Simulation summary

When Cs4PbBr6 (R-3c) is measured, the optical gap is 3.6 eV (powder, 295 K, diffuse reflectance). At the HSEsol level, zero-dimensional perovskite Cs4PbBr6 (space group R-3c) shows a calculated band gap of 4.7 eV.
At the DFT-HSE06 level, orthorhombic silver zinc indium selenide (AgZnInSe3) (space group C222_1, no. 20) shows a calculated band gap of 1.2 eV.
According to DFT-HSE06, monoclinic Mg3CdO2S2 (space group C2, no. 5) (in the unit cell of Mg3ZnO2S2) has a calculated band gap of 3.2 eV.
At the B3LYP level, ureyite (NaCrSi2O6) shows a calculated band gap of 4.9 eV.
According to DFT-r2SCAN, the (0 1 0) face of monoclinic titanium nickel arsenide (Ti2NiAs) (space group P2_1/m, no. 11) (7.1 Å thick film) has a calculated band gap of 0.0 eV.
At the DFT-HSE06 level, tetragonal ScTaSi2O8 (space group I-4m2, no. 119) shows a calculated band gap of 5.3 eV.
At the DD-RSH-CAM level, hexagonal Bi2Si3O9 (space group P6_3/m, no. 176) (P = 4 GPa) shows a calculated band gap of 6.3 eV.
In the lab, unstrained Ag2CO3 (monoclinic, P21/m) shows a band gap of 2.5 eV. According to GW (G0W0@HSE06), monoclinic silver carbonate (space group P2_1/m, no. 11) (uniaxial [001] strain of +2%) has a calculated band gap of 2.9 eV.
According to DFT-r2SCAN, tetragonal La-Fe-Al compound La4Fe3Al16 (space group P4/mmm, no. 123) has a calculated band gap of 0.0 eV.
According to DFT (LDA), VMo2B2 (space group P4/mbm) has a calculated band gap of 0.0 eV.
According to DFT (LDA), orthorhombic aluminum tin oxide (Al2SnO5) (space group Cmcm, no. 63) has a calculated band gap of 3.3 eV.
At the DFT-r2SCAN level, orthorhombic Ca-Co-Ga compound CaCo2Ga5 (space group Immm, no. 71) shows a calculated band gap of 0.0 eV.
Experimentally, SrTiO3 (I4/mcm) has a band gap of 3.26 eV (perovskite, single crystal, 3 K, optical absorption). According to HSEsol, antiferrodistortive strontium titanate has a calculated band gap of 3.3 eV.
At the DFT-HSE06 level, RaCN2 (space group R-3m) shows a calculated band gap of 3.6 eV.
At the DFT-HSE06 level, a configurationally random alloy of CdSeTe (Te content 90%) (space group P6_3mc, no. 186) shows a calculated band gap of 1.6 eV.
At the DFT-r2SCAN level, Sc2NiPtGa4 (space group Amm2) shows a calculated band gap of 0.0 eV.